Au4Ho (I4/m, no. 87); DFT (r2SCAN); bulk modulus B: 130 GPa
PSbSc2Ti2 (I4mm, no. 107); SevenNet-l3i5 (machine-learned potential); bulk modulus B: 88 GPa
ReTa2 (I4/mmm, no. 139); DFT (r2SCAN); bulk modulus B: 262 GPa
Co4AgNi (P-6m2); DFT (r2SCAN); bulk modulus B: 185 GPa
LiMnN (P4/nmm, no. 129); DFT (r2SCAN); bulk modulus B: 96 GPa
AuPd8Sn2 (Immm, no. 71); MACE-MPA-0 (machine-learned potential); bulk modulus B: 132 GPa
FeGaO5Sr2 (Cmc2_1, no. 36); r2SCAN+U; bulk modulus B: 102 GPa
CNb2Se (P6_3/mmc, no. 194); DFT (r2SCAN); bulk modulus B: 164 GPa
Ag2F5 (C2/m, no. 12); DFT (r2SCAN); bulk modulus B: 31 GPa
AgLu2Sn (Fm-3m, no. 225); DFT (PBEsol); bulk modulus B: 78 GPa
AgPd14Sn (P4/mmm, no. 123); DFT (r2SCAN); bulk modulus B: 175 GPa
CdF3Na (R3c, no. 161), lattice fixed to that of NaHgF3; DFT (LDA) (remark: doubtful: it relaxed to a cell whose proportions differ from the given one's by over 8%); bulk modulus B: 60 GPa
B2Dy5F9O6 (C2/c, no. 15); DFT (r2SCAN); bulk modulus B: 133 GPa
Al6Co2Ga3Sr (P6/mmm, no. 191); DFT (r2SCAN); bulk modulus B: 92 GPa
B2 TmZn; r2SCAN, Reuss's bound at 300 K; bulk modulus B: 70 GPa [observed: bulk modulus 70.7 GPa (300 K)]
TaMn3Pd12 (P4/mmm); DFT (r2SCAN); bulk modulus B: 173 GPa
LaPRu2 (Cmcm, no. 63); DFT (r2SCAN); bulk modulus B: 144 GPa
RbMgAuSe2 (P2/c); DFT (PBEsol) (remark: doubtful: it relaxed to a cell whose proportions differ from the given one's by over 8%); bulk modulus B: 22 GPa
Y3In5O12 (Ia-3d); DFT (r2SCAN); bulk modulus B: 141 GPa
Y3Rh7Ge4 (C2/m); DFT (r2SCAN); bulk modulus B: 161 GPa
K2MoH7 (C2/c); DFT (r2SCAN); bulk modulus B: 40 GPa
As3Ba4 (I-43d, no. 220); r2SCAN+rVV10; bulk modulus B: 35 GPa
Sr3CaCl8 (I4/mmm); DFT (PBEsol); bulk modulus B: 39 GPa
BaBi3 (Pm-3m, no. 221); r2SCAN+rVV10; bulk modulus B: 45 GPa